Calculated properties

When CoNiAl$_{2}$ (space group P4/mmm, no. 123) is calculated with r²SCAN, the imaginary part of the dielectric function at 633 nm is 10.
When Ba$_{2}$TiTaO$_{6}$ (space group Immm, no. 71) is calculated with r²SCAN+U, the electron m* (∥ a) is 0.44 mₑ, the electron effective mass along [010] is 0.45 mₑ and the m$_{e}$* along c is 20 mₑ.
When Pd$_{5}$HgSb (space group P4/mmm, no. 123) is calculated with r²SCAN+rVV10, the mean atomic volume is 17 Å³ per atom.
When positive charge carriers (holes) in chalcopyrite MgSiN$_{2}$ is calculated with r²SCAN + spin-orbit coupling, the Seebeck coefficient at 300 K and a carrier concentration of 1e+18 cm⁻³ is 698 μV/K, the Seebeck coefficient at 300 K and a carrier concentration of 1e+19 cm⁻³ is 500 μV/K, the Seebeck coefficient at 300 K and a carrier concentration of 1e+20 cm⁻³ is 307 μV/K and the Seebeck coefficient at 300 K and a carrier concentration of 1e+21 cm⁻³ is 146 μV/K.
When Sc$_{2}$PdSi$_{3}$ (space group Cm, no. 8) is calculated with r²SCAN, the ε$_{2}$ at 0.5 eV excluding the intraband (Drude) term is 81, the ε$_{2}$ at 0.75 eV excluding the intraband (Drude) term is 65, the ε$_{2}$ at 1 eV excluding the intraband (Drude) term is 42, the ε$_{2}$ at 1.25 eV excluding the intraband (Drude) term is 32, the ε$_{2}$ at 1.5 eV excluding the intraband (Drude) term is 27 and the ε$_{2}$ at 2 eV excluding the intraband (Drude) term is 19.
We ran r²SCAN on a dilute Sb solute in η-Mn3N2 (space group I4/mmm) (remark: it replaces Mn; with a chemical potential of -0.29 eV for the replaced atom) and found that its solution energy E$_{sol}$ (elemental solute reference) is 2.77 eV.
When N on Se's site in Mg5Se4S (space group Immm) (site 4j at 0.5 0 0.3, in the growth that favours it most) is calculated with r²SCAN with HSE06 band edges (remark: further charges may be stable), the midgap formation energy is 1.21 eV.
When CB electrons in Cu$_{2}$InAlSe$_{2}$S$_{2}$ (space group P1, no. 1) is calculated with r²SCAN + spin-orbit coupling (remark: The undoped crystal's own electrons and holes change the coefficient by 10 μV/K or more up to 10¹⁸ per cm³ at 900 K, and the second set's often at heavier doping and lower temperature too. Those values hang on the gap, and on giving electrons and holes the same relaxation time. r2SCAN usually makes a gap too narrow. HSE06 gives these bands a gap of 1.71 eV), the maximum power factor per unit relaxation time (PF/τ) at 300 K is 1.5 ×10¹⁰ W/(m K² s), the maximum power factor per unit relaxation time (PF/τ) at 600 K is 4.2 ×10¹⁰ W/(m K² s) and the maximum power factor per unit relaxation time (PF/τ) at 900 K is 7.9 ×10¹⁰ W/(m K² s).
We ran r²SCAN on ZrRh5Si (space group P4/mmm) and found that its ε$_{2}$ at 0.5 eV excluding the intraband (Drude) term is 94, its ε$_{2}$ at 0.75 eV excluding the intraband (Drude) term is 54, its ε$_{2}$ at 1 eV excluding the intraband (Drude) term is 40, its ε$_{2}$ at 1.25 eV excluding the intraband (Drude) term is 31, its ε$_{2}$ at 1.5 eV excluding the intraband (Drude) term is 24 and its ε$_{2}$ at 2 eV excluding the intraband (Drude) term is 19.
We ran r²SCAN on Fe$_{6}$GaSi (space group P4/mmm, no. 123) and found that its n(Fe 3d) per atom summed over filled states is 6.8, its mean energy of the filled iron 3d states measured from the Fermi level is -2.63 eV, its n(Ga 4s) per atom summed over filled states is 1.3, its mean energy of the filled gallium 4s states measured from the Fermi level is -7.92 eV, its n(Ga 4p) per atom summed over filled states is 2.8 and its mean energy of the filled gallium 4p states measured from the Fermi level is -3.97 eV.
When Na$_{4}$PuO$_{5}$ (space group I4/m, no. 87) is calculated with r²SCAN+U, the convex hull distance ΔE$_{hull}$ is 2 meV atom⁻¹ and the density ρ is 5.38 g/cm3.
When Sr(OH)$_{2}$ (space group Pnma, no. 62) is calculated with r²SCAN, the density ρ is 3.47 g/cm3, the energy relative to competing phases is -53 meV atom⁻¹ and the cohesive energy (E$_{coh}$) is 4.40 eV/atom.
When B vacancy in MgB4 (space group Pnma) (site 8d at 0.13 0.06 0.44, in the growth that favours it most) is calculated with r²SCAN with HSE06 band edges (remark: further charges may be stable), the midgap formation energy is 2.89 eV.
When a cubic Y$_{2}$C$_{3}$(110)/monoclinic SrBiO$_{3}$(010) junction is calculated with r²SCAN+rVV10, the shortest film–substrate distance is 2.07 Å and the interface dipole is -0.75 eV.
We ran r²SCAN on Ti2Sn3O10 (space group Cmm2) and found that its total (electronic + ionic) dielectric constant is 89.
When Hf$_{4}$AuGeC$_{2}$ (space group P$\bar{6}$m2, no. 187) is calculated with r²SCAN, the calculated band gap is 0.0 eV.
We ran r²SCAN+rVV10 on Rb4ZnSb2 (space group R-3m) and found that its average on-site IFC (Rb) is 21 N/m, its average on-site IFC (Zn) is 99 N/m and its average on-site IFC (Sb) is 72 N/m.
When TeOF$_{2}$ (space group Pnna, no. 52) is calculated with r²SCAN+rVV10, the n(F 2p) per atom summed over filled states is 5.6 and the F 2p-band center vs. VBM (occupied states) is -3.22 eV.
When RaIn2Te4 (space group I422) is calculated with r²SCAN+rVV10, the convex hull distance ΔE$_{hull}$ is 9 meV atom⁻¹, the cohesive energy (E$_{coh}$) is 3.35 eV/atom, the density ρ is 5.89 g/cm3 and the formation energy E$_{f}$ calculated with spin–orbit coupling (SOC) is -0.922 eV/atom.
We ran r²SCAN on LaAu2Sn2 (space group P4/nmm) and found that its D(E$_{F}$) with spin-orbit interaction is 0.39 per eV per atom.
When La3Ag4Si4 (space group Immm) is calculated with r²SCAN, the mean atomic volume is 22 Å³ per atom.
We ran r²SCAN+rVV10 on Fm-3m TiN(100) on Fm-3m YP(100) and found that its interface separation energy is 0.92 J m-2, its shortest film–substrate distance is 2.85 Å and its contact potential difference is -1.19 eV.
When CdSnO3 (space group P21/m) is calculated with HSE06, the calculated band gap is 2.4 eV. Experimentally, CdSnO3 (Pnma) has an optical gap of 3.0 eV (at an unstated temperature).
We ran r²SCAN on LaPt$_{4}$Zn (space group F$\bar{4}$3m, no. 216) and found that its wavelength at the reflectance minimum is 680 nm and its reflectance R(λ$_{dip}$) is 50 %.
We ran r²SCAN on YPuS$_{3}$ (space group Pnma, no. 62) and found that its n(Y 4d) per atom summed over filled states is 1.7, its n(Pu 6d) per atom summed over filled states is 2.1, its n(Pu 5f) per atom summed over filled states is 5.3, its Pu 5f-band center vs. VBM (occupied states) is -1.01 eV, its n(S 3p) per atom summed over filled states is 4.6 and its S 3p-band center vs. VBM (occupied states) is -3.06 eV.
We ran r²SCAN on La$_{6}$In$_{5}$Ge (space group Cmmm, no. 65) and found that its La–Ge nearest-neighbor distance is 3.31 Å and its La–In nearest-neighbor distance is 3.34 Å.
When Ca2Ir3AuGe4 (space group P-4m2) is calculated with r²SCAN, the energy width ΔE of the hyperbolic window is 0.00 eV and the mean imaginary part of the interband dielectric function from 800 to 2500 nm is 47.
When NiPd$_{2}$Cu (space group Fm$\bar{3}$m, no. 225) (double counting: fixed, bands: pbesol, kelvin: 600) is calculated with PBEsol+DMFT at 600 K with a fixed double counting, paramagnetic, the PM-state E$_{gap}$ (DMFT) is 0.0 eV, the maximum single-axis long-lived local moment of the paramagnetic phase from DMFT is 0.83 Bohr magnetons and the largest unscreened (instantaneous) local moment along one axis within DMFT is 1.07 Bohr magnetons.
We ran r²SCAN on Hf2FeNi (space group P4/mmm) and found that its formation energy is -0.3 eV/atom.
When positive charge carriers (holes) in In$_{2}$S$_{5}$ (space group Cc, no. 9) is calculated with r²SCAN + spin-orbit coupling, the Seebeck coefficient at 300 K and a carrier concentration of 1e+18 cm⁻³ is 658 μV/K, the Seebeck coefficient at 300 K and a carrier concentration of 1e+19 cm⁻³ is 460 μV/K, the Seebeck coefficient at 300 K and a carrier concentration of 1e+20 cm⁻³ is 265 μV/K and the Seebeck coefficient at 300 K and a carrier concentration of 1e+21 cm⁻³ is 84 μV/K.
We ran r²SCAN+rVV10 on C16H8Cl2N6NiO4 (space group P-1) and found that its monolayer thickness between outermost atomic centers is 5.83 Å, its layer-to-layer distance in the crystal is 6.15 Å and its shortest interatomic distance between layers is 2.25 Å.
When Rh6GaAl5 (space group Cmmm) is calculated with r²SCAN, the mean imaginary part of the interband dielectric function from 800 to 2500 nm is 19.